| compound | symmetry | system | method | remark | result | measured |
|---|---|---|---|---|---|---|
| Rb3AuHCl | P2_1/m | - | r2SCAN+rVV10 | - | principal EFG component Vzz at the H site 0.03 ×10²¹ V/m²; quadrupole asymmetry parameter for hydrogen 0.67; abs(CQ) for H 0.0021 MHz; frequency of the uppermost H NQR line 0.0019 MHz; principal EFG component Vzz at the Cl site 0.36 ×10²¹ V/m²; quadrupole asymmetry parameter for chlorine 0.05 | - |
| tetragonal AgAlTe2(101) contacted by hexagonal LaCu2(0001) | - | - | r2SCAN+rVV10 with HSE06 band edges | this method failed a lab check: a barrier's change between two metals on one substrate | electron injection barrier 0.71 eV; hole injection barrier 1.25 eV | - |
| double perovskite Ba2ZnMoO6 | - | - | r²SCAN | without LO-TO splitting | highest-frequency Γ mode without LO–TO splitting 779 1/cm | highest zone-centre phonon = 785 cm⁻¹ (powder, Raman) |
| Ti3NbGe5Si3 | P2 | V_Ge⁰ center (next to 8 Ge, 2 Nb, 1 Si and 3 Ti), 36-atom simulation cell, with respect to the elemental phases | rSCAN | doubtful: it includes the strain energy of another functional's geometry | formation energy 1.59 eV | - |
| PbZr3O4F6 | Fm-3m | - | r²SCAN | - | energy above the convex hull 0.0 meV per atom; atomisation energy per atom 6.26 eV/atom; ρ_calc 6.67 g/cm^3; formation energy E_f calculated with spin–orbit coupling (SOC) -3.626 eV/atom | - |
| Sr6Bi3O2 | I4/mmm | - | r2SCAN+rVV10 | without LO-TO splitting | highest-frequency Γ mode without LO–TO splitting 327 1/cm | - |
| K2CaCdBi2 | P-4m2 | - | HSEsol | - | computed electronic band gap 0.59 eV | - |
| CsPmCr2O8 | P-3m1 | - | HSE | 4f levels left out | computed electronic band gap 4.07 eV | - |
| Al0.76Si0.24OxNy glass (N/(N+O) = 0.37) | - | - | r2SCAN+rVV10 | a learned potential made the glass | volumetric mass density 3.062 g/cm^3; E 183.270 GPa; mean cationic coordination number ⟨CN⟩ 4.283; mean bond length 1.809 Å; formation energy E_f -2.403 eV/atom | - |
| NbMo3Co3 | P-6m2 | - | r²SCAN | - | bulk modulus B 269 GPa | - |
| Ti3O3N2 | Cmcm | - | GW (G0W0@r2SCAN) | - | computed smallest valence-to-conduction band separation at the same k-point 2.89 eV; QP weight at the VBM 0.74; quasiparticle weight at the conduction band minimum 0.73 | - |
| (110)-oriented Zr2Co2Sn surface | Cmmm | 7.4 Å thick film | MACE-MPA-0 (machine-learned potential) | - | surface energy γ 1.71 J/m² | - |